{"formula": "ZnCdSe2", "sg": "Cm, no. 8", "xc": "r2SCAN+rVV10 shifted to the HSE06 gap", "refractive index along the b axis at 589 nm": 2.73, "index of refraction along a at a wavelength of 589 nm": 2.76, "refractive index at 589 nm normal to the ab plane": 2.79}
{"formula": "3R-MoSeS", "sg": "R3m, no. 160", "xc": "r2SCAN+rVV10", "mean linear expansion coefficient α at 100 K [ppm/°C]": 4.8, "mean linear expansion coefficient α at 200 K [ppm/°C]": 6.9, "mean linear expansion coefficient α at 300 K [ppm/°C]": 7.7, "mean linear expansion coefficient α at 400 K [ppm/°C]": 8.0, "mean linear expansion coefficient α at 500 K [ppm/°C]": 8.1, "mean linear expansion coefficient α at 700 K [ppm/°C]": 8.3}
{"formula": "Ga3Ag2Mg", "sg": "Cmmm, no. 65", "xc": "r2SCAN", "number of electrons in occupied 4d states per Ag atom": 9.8, "Ag 4d-band center vs. EF (occupied states) [eV]": -5.58, "number of electrons in occupied 4s states per Ga atom": 1.4, "Ga 4s-band center vs. EF (occupied states) [eV]": -5.98, "number of electrons in occupied 4p states per Ga atom": 2.3, "Ga 4p-band center vs. EF (occupied states) [eV]": -3.88}
{"formula": "TiZr3Hf3N8", "sg": "R-3m, no. 166", "xc": "r2SCAN", "mean density of states in a window of roughly ±0.4 eV centred on EF [states/eV per atom]": 0.234}
{"formula": "MgZn3S4", "sg": "I-42m", "case": "Mg on Zn's site, site 4d at 0 0.5 0.25, in the growth that favours it most", "xc": "r2SCAN with HSE06 band edges", "formation energy with the Fermi level at midgap [eV]": 0.07}
{"formula": "Nb2CdO6", "sg": "C2/m, no. 12", "xc": "PBEsol", "min. optical phonon freq. at Γ (imag. as negative) [cm⁻¹]": 84.74}
{"formula": "C20H20N2O8Zn", "sg": "P-1", "xc": "r2SCAN+rVV10", "monolayer thickness excluding van der Waals radii [Å]": 5.32, "layer-to-layer distance in the crystal [Å]": 4.21, "shortest distance between atoms in adjacent layers [Å]": 1.93}
{"formula": "hexagonal CdSe", "case": "Se self-interstitial (Se_i)", "xc": "HSE06", "(2+/+) double donor level above the valence band [eV]": 0.18, "(2+/+) double donor level below the conduction band [eV]": 1.40, "(+/0) donor level above the valence band [eV]": 0.50, "(+/0) donor level below the conduction band [eV]": 1.09}
{"formula": "NbAl3Ca3Si2O14", "sg": "P321, no. 150", "xc": "r2SCAN", "vibrational Helmholtz free energy at 50 K [meV atom⁻¹]": 82, "vibrational Helmholtz free energy at 100 K [meV atom⁻¹]": 81, "vibrational Helmholtz free energy at 200 K [meV atom⁻¹]": 74, "vibrational Helmholtz free energy at 298 K [meV atom⁻¹]": 60, "vibrational Helmholtz free energy at 600 K [meV atom⁻¹]": -16, "vibrational Helmholtz free energy at 1000 K [meV atom⁻¹]": -168}
{"formula": "Ga4ZnSc", "sg": "Immm, no. 71", "xc": "r2SCAN", "remark": "metallic, and in good metals electrons carry most of the heat", "B/G ratio": 2.19, "compressional wave velocity [km/s]": 4.51, "transverse elastic wave velocity vt [km/s]": 2.41, "average acoustic velocity [km/s]": 2.69, "Debye temp. [K]": 312, "glass limit of κ_lat [W/m·K]": 0.79}
{"formula": "SnCaO3", "sg": "R-3, no. 148", "experiment": "a = 5.487, c = 15.287 Å (diffraction); SnCaO3 (perovskite type, Pnma): density = 5.572 g/cm³ (X-ray cell volume)", "xc": "r2SCAN", "lattice constant a [Å]": 5.515, "lattice parameter c [Å]": 15.34, "ρ [g/cm³]": 5.099, "average nearest-neighbor distance ⟨dNN⟩ [Å]": 2.107, "shortest O–X distance (X in the first shell) [Å]": 2.059, "longest center-to-vertex distance in the O coordination polyhedron [Å]": 2.461}
{"formula": "AlNb3C2", "sg": "P6_3/mmc, no. 194", "xc": "r2SCAN", "ρ [g/cm³]": 6.79, "energy relative to competing phases [meV atom⁻¹]": 0, "atomisation energy per atom [eV/atom]": 6.99, "DOS at EF [per eV per atom]": 0.24}
{"formula": "amorphous TiO2", "case": "interstitial Ag", "xc": "HSE06", "remark": "this method missed its lab check; a learned potential made the glass", "SD of vertical charge transition level from E_VBM across defect sites (q: +2 → +1) [eV]": 0.19, "SD of vertical charge transition level from E_VBM across defect sites (q: +1 → +2) [eV]": 0.17}
{"formula": "In2BP3", "sg": "I-4m2, no. 119", "xc": "rev-vdW-DF2", "min. optical phonon freq. at Γ (imag. as negative) [cm⁻¹]": 49.58}
{"formula": "RbAuCl4", "sg": "C2/c", "xc": "r2SCAN+rVV10", "electron density-of-states effective mass [m₀]": 13, "effective density of states at the conduction band edge at 300 K [per cm³]": 1.1e+21, "energy of the next conduction band above the lowest one [eV]": 0.00, "hole eff. mass [m₀]": 4.7, "hole density-of-states effective mass [m₀]": 11, "effective density of states for holes at T = 300 K [per cm³]": 8.9e+20}
{"formula": "FeTi3S6", "sg": "P-31c, no. 163", "case": "neutral Ti self-interstitial (Ti_i), 40-atom cell", "xc": "r2SCAN-L", "remark": "doubtful", "mean density of states in a window of roughly ±0.4 eV centred on EF [states/eV per atom]": 0.597, "near-EF spin polarization [%]": -45.49, "total magnetization of the cell [Bohr magnetons]": 11.2, "highest spin moment of any atom [Bohr magnetons]": 3.180}